First-principles data

AmI3 (americium triiodide) in P6_3/m was studied in v2-sregTM, where its net magnetic moment μ equals 1.50 Bohr magnetons per atom.

MgSiF6 (magnesium fluorosilicate) in R-3 was studied in HSE06 hybrid DFT, where its calculated smallest direct gap equals 10.41 eV.

Within r2SCAN meta-GGA, Hg6BaK in P-6m2 is found to have a Ba NQCC (absolute value) of 7.59 MHz and a highest ν_NQR(Ba) of 3.79 MHz.

Within r2SCAN with HSE06 band edges, V on Mg's site in Na6MgS4 in P63mc (in the growth that favours it most) is found to have a formation energy ΔEf with the Fermi level at the center of the bandgap of 0.13 eV.

a bilayer with MoSe2 on top of GaTe was studied in r2SCAN+rVV10 with HSE06 band edges, where its CBO (top layer relative to the bottom layer) equals -0.256 eV.

AlHCl4 in C2/c was studied in r2SCAN+rVV10, where its zz component of the Al electric-field-gradient tensor in its principal axis system equals -0.62 ×10²¹ V/m², its Al quadrupolar asymmetry parameter ηQ equals 0.04, its Al NQCC (absolute value) equals 2.19 MHz, its highest ν_NQR(Al) equals 0.657 MHz, its zz component of the H electric-field-gradient tensor in its principal axis system equals 0.52 ×10²¹ V/m² and its H quadrupolar asymmetry parameter ηQ equals 0.08.

Within r2SCAN meta-GGA, ZnSc8Hf6N15 in R3m is found to have a V/N of 11.5 A^3/atom.

NaTlCd2Br6 in C2/c was studied in r2SCAN+rVV10, where its zz component of the Na electric-field-gradient tensor in its principal axis system equals -0.58 ×10²¹ V/m², its Na quadrupolar asymmetry parameter ηQ equals 0.03, its Na NQCC (absolute value) equals 1.45 MHz, its highest ν_NQR(Na) equals 0.725 MHz, its zz component of the Tl electric-field-gradient tensor in its principal axis system equals -4.88 ×10²¹ V/m² and its Tl quadrupolar asymmetry parameter ηQ equals 0.70.

Within HSE06 hybrid DFT, W2Gd3P3N12 in Ia-3d is found to have a calculated smallest direct gap of 1.19 eV.

Within r2SCAN+rVV10, the (100) surface plane of IrSbSe4 in C2/m (Se termination above Se and IrSb, from the bulk band edges) is found to have an E_vac − E_CBM of 4.86 eV.

Within r2SCAN+rVV10, SrPbSiS4 in P21/m is found to have a mh* (⊥ ab plane) of 0.94 m_e, a mh* along b of 1.7 m_e and an effective mass of holes in the a direction of 4.7 m_e.

Sc2TeSe in R3m was studied in r2SCAN meta-GGA, where its G-modulus equals 46.7 GPa, its elastic modulus (E) equals 117 GPa, its Poisson's ratio equals 0.25, its density ρ equals 5.43 g/cc, its bulk modulus of elasticity equals 77.8 GPa and its elastic anisotropy index Aᵁ equals 0.31.

A Zn monovacancy (V_Zn) in wurtzite-derived zinc silicon nitride (in the growth that favours it most) was studied in r2SCAN with HSE06 band edges (remark: further charges may be stable), where its formation energy in the -1 charge state with the Fermi level at the valence band maximum equals 6.24 eV and its formation energy in the -2 charge state with the Fermi level at the valence band maximum equals 8.02 eV.

Within r2SCAN meta-GGA, IrCa4O6 in R-3c is found to have a V/N of 12.7 A^3/atom. In the lab, IrCa4O6 (R-3c) shows a volume of 12.59 Å³/atom (293 K, diffraction).

HgNa2SiS4 in I-4 was studied in r2SCAN meta-GGA, where its r2SCAN Eg w/o SOC equals 2.65 eV.

AgCuFe2O4 in P-6m2 was studied in r2SCAN+U, where its V/N equals 11.9 A^3/atom.

Within r2SCAN meta-GGA, AlGa2V in I-4m2 is found to have an ε″ (interband, 0.5 eV) of 14, an ε″ (interband, 0.75 eV) of 15, an ε″ (interband, 1 eV) of 15, an ε″ (interband, 1.25 eV) of 16, an ε″ (interband, 1.5 eV) of 20 and an ε″ (interband, 2 eV) of 22.

Sm2O2S (01-11) (P-3m1) with a Sr2Si (001) (Pnma) overlayer was studied in r2SCAN+rVV10 with HSE06 band edges (remark: 4f levels left out), where its VBO (film relative to the substrate) equals 2.60 eV and its CBO (film relative to the substrate) equals -0.55 eV.

RhCa3C4 in Immm was studied in r2SCAN, for the best-conducting or the mean polarisation, where its lowest plasmon excitation energy (polarization-averaged or polarized along the best-conducting direction) equals 1.24 eV.

CuIr3 in R-3m was studied in r2SCAN meta-GGA, where its free-carrier plasma energy without interband screening equals 7.74 eV, its smallest principal Drude plasma energy ħω_p equals 6.31 eV, its localised surface plasmon Q factor (−ε1/ε2) for 633 nm light equals 0.91, its solar-weighted absorptance of an optically thick sample equals 22 %, its light transmittance τv of a 10 nm layer equals 14 % and its hyperbolic bandwidth equals 0.00 eV.

Within r2SCAN meta-GGA, ZrCa6O8 in Fm-3m is found to have an rms atomic displacement of calcium per Cartesian direction at 0 K of 0.046 Å, an rms atomic displacement of zirconium per Cartesian direction at 0 K of 0.032 Å and an rms atomic displacement of oxygen per Cartesian direction at 0 K of 0.056 Å.

A Ge-on-B substitution (Ge_B) in SrB2O4 (strontium metaborate) in Pbcn (in the growth that favours it most) was studied in r2SCAN with HSE06 band edges (remark: further charges may be stable), where its formation energy in the +1 charge state with the Fermi level at the valence band maximum equals -1.14 eV, its formation energy in the 0 charge state with the Fermi level at the valence band maximum equals 2.09 eV and its formation energy in the -1 charge state with the Fermi level at the valence band maximum equals 5.28 eV.

Al4Ga2Zn5 in C2/m was studied in r2SCAN meta-GGA, where its elastic constant C46 equals -2.0 GPa.

CrW4Ta5 in P4/mmm was studied in r2SCAN meta-GGA, where its ΔEf equals -0.05 eV per atom.